DFT-r2SCAN run on LiSmCu2P2 (P-3m1), neutral Cu vacancy, Cu-rich finished: defect formation energy without geometry optimisation = 0.54 eV, change in total magnetic moment excluding 4f moments = 0.0 Bohr magnetons
DFT-r2SCAN run on Sc₆NiTe₂ (P-62m) finished: magnetic moment per atom = 0.1 Bohr magnetons per atom
DFT-HSE06 run on Ni₃(PO₄)₂ (Cmce) finished: calculated band gap = 4.9 eV [experiment: Ni3(PO4)2 (P21/c): band gap = 4.74 eV (powder, diffuse reflectance)]
CHGNet 0.3.0 (machine-learned potential) run on Fe₇Al₂ (P-3m1), external pressure of 6 GPa finished: volume = 11 Å3/atom
DFT-HSE06 run on sinoite (Si₂ON₂), Mo_Si center finished: double acceptor level (-/2-) above Ev = 5.55 eV, double acceptor level (-/2-) below Ec = 1.03 eV, triple acceptor level (2-/3-) above Ev = 5.80 eV, triple acceptor level (2-/3-) below Ec = 0.78 eV
r2SCAN+rVV10 run on AsO₂ (P-1), 300 K finished: lattice heat conductivity = 6.2 W/mK, lattice thermal conductivity κl in the absence of isotopic disorder = 6.2 W/mK, polycrystalline lattice thermal conductivity (100 nm grain size) = 4.1 W/mK, lattice heat diffusivity = 2.8 mm²/s, volumetric heat capacity at constant volume = 2.24 MJ/(m³ K), heat-capacity-weighted phonon–phonon linewidth in per cent of frequency = 1.6
r2SCAN+rVV10 run on P63/mmc RhTe(10-10) on Cmcm CrB(010) finished: work of separation = 2.23 J/m2, closest atomic contact across the interface = 2.52 Å, interfacial contact potential = 0.559 eV
r2SCAN + SOC run on RuAl₂ (I4/mmm), CB electrons (remark: The undoped crystal's own electrons and holes change the coefficient by 10 μV/K or more up to 10²⁰ per cm³ at 300 K, up to 10²¹ at 600 K and up to 10²¹ at 900 K, and the second set's often at heavier doping and lower temperature too. Those values, of which some even have their sign reversed, hang on the overlap, and on giving electrons and holes the same relaxation time. HSE06 gives these bands a gap of 0.45 eV) finished: thermopower at 600 K for a doping level of 1e+18 cm⁻³ = 51 μV/K, thermopower at 600 K for a doping level of 1e+19 cm⁻³ = 47 μV/K, thermopower at 600 K for a doping level of 1e+20 cm⁻³ = -4 μV/K, thermopower at 600 K for a doping level of 1e+21 cm⁻³ = -149 μV/K